FeAl2O4 in Imma | HSE | computed min. direct gap: 3.15 eV
rhombohedral HgCd2O3 in R-3m, rhombohedral | HSE | computed min. direct gap: 1.48 eV
MoSeS3Cl in P-1 | HSE | computed min. direct gap: 2.48 eV | computed Eg (with SOC): 2.18 eV
orthorhombic Li2GeSe3 in Cmc21, orthorhombic | HSE | computed min. direct gap: 1.50 eV | computed Eg (with SOC): 1.45 eV
monoclinic ordered Ba0.6Sr0.4TiO3 in C2/m, monoclinic, structure from r2SCAN relaxation | mBJ | computed min. direct gap: 2.68 eV [observed: Ba0.6Sr0.4TiO3 (alloy, Pm-3m): smallest direct gap = 3.55 eV (film, optical transmission)]
rhombohedral Na3ZnIn3Cl8 in R-3m, rhombohedral | r2SCAN+rVV10 | computed min. direct gap: 2.92 eV
orthorhombic La2ThS5 in Pnma, orthorhombic | HSE | computed min. direct gap: 2.26 eV | computed Eg (with SOC): 2.21 eV | computed minimum direct band gap with spin-orbit coupling: 2.21 eV
monoclinic LaMnTeO6 in C2/c, monoclinic | HSE | computed min. direct gap: 2.97 eV | computed Eg (with SOC): 2.89 eV
hexagonal ScAlCO in P63mc, hexagonal | HSEsol | computed min. direct gap: 3.44 eV | density: 3.66 g/cm³ | formation energy ΔEcp relative to the most competing phases: -32 meV per atom
orthorhombic Hg2ZnS3 in Cmc21, orthorhombic | GW (G0W0@r2SCAN) | computed min. direct gap: 1.27 eV | QP weight at the VBM: 0.75 | QP renormalization factor Z_CBM: 0.78 | computed Eg (with SOC): 1.25 eV | computed minimum direct band gap with spin-orbit coupling: 1.25 eV
rhombohedral RbKLiAlF6 in R-3m, rhombohedral | HSE | computed min. direct gap: 9.85 eV | computed Eg (with SOC): 9.85 eV
monoclinic CrTaS4 in P2/m, monoclinic | HSE | computed min. direct gap: 0.22 eV
triclinic C24H26N4O14Zn in P-1, triclinic | HSE | computed min. direct gap: 3.00 eV | computed Eg (with SOC): 2.99 eV
monoclinic Ac2ScCrO6 in P21/c, monoclinic | HSE | computed min. direct gap: 4.80 eV | computed Eg (with SOC): 4.79 eV
tetragonal Li2CeUF8 in I-4, tetragonal | HSE | computed min. direct gap: 2.64 eV
monoclinic Na2SrCeCl8 in P2/m, monoclinic | HSE | computed min. direct gap: 2.08 eV | computed Eg (with SOC): 1.99 eV
monoclinic Hg2SnS2Br2 in P21/c, monoclinic | HSE | computed min. direct gap: 2.84 eV | computed Eg (with SOC): 2.67 eV | computed minimum direct band gap with spin-orbit coupling: 2.82 eV
CaBiBS4 in C2/m | HSE | computed min. direct gap: 2.56 eV | computed Eg (with SOC): 2.39 eV | computed minimum direct band gap with spin-orbit coupling: 2.47 eV
triclinic C15H18N2O in P1, triclinic | r2SCAN+rVV10 | computed min. direct gap: 4.04 eV
NiF3 in C2/m | r2SCAN+U+rVV10 | computed min. direct gap: 1.21 eV
triclinic C9H16B10O in P-1, triclinic | HSE | computed min. direct gap: 4.77 eV | computed Eg (with SOC): 4.76 eV
tetragonal NaInTe2 in I-42d, tetragonal | HSE | computed min. direct gap: 2.10 eV
orthorhombic FrEuMnSe3 in Cmcm, orthorhombic | HSE | computed min. direct gap: 0.45 eV
trigonal ordered Ga0.25Al0.75As in P3m1, trigonal | HSE | computed min. direct gap: 1.93 eV [observed: Ga0.25Al0.75As (alloy, F-43m): smallest direct gap = 2.42 eV (300 K, Schottky barrier photoresponse)]
monoclinic Ag3RuBr2F6 in C2/m, monoclinic | r²SCAN | computed min. direct gap: 0.44 eV
monoclinic CsRbSiTeS2 in C2/m, monoclinic | HSE | computed min. direct gap: 3.11 eV | computed Eg (with SOC): 2.86 eV | computed minimum direct band gap with spin-orbit coupling: 3.01 eV
monoclinic Rb3YBi2S6 in C2/m, monoclinic | HSE | computed min. direct gap: 2.75 eV | computed Eg (with SOC): 2.16 eV | computed minimum direct band gap with spin-orbit coupling: 2.16 eV
Gd4O4Se3 in Amm2 | HSE | computed min. direct gap: 2.08 eV [observed: Gd4O4Se3 (C2/m): band gap = 1.46 eV (powder, diffuse reflectance)]
α-silicon nitride in P31c, trigonal | HSE | computed min. direct gap: 6.20 eV | computed Eg (with SOC): 6.14 eV [observed: optical gap = 5.6 eV (powder, diffuse reflectance edge)]
trigonal BiCoTeO6 in P-31c, trigonal | HSE | computed min. direct gap: 3.38 eV
C36H34O4 in P-1 | HSE | computed min. direct gap: 2.17 eV | computed Eg (with SOC): 2.05 eV
monoclinic NaNpO(PO4) in C2/c, monoclinic | HSE | computed min. direct gap: 3.30 eV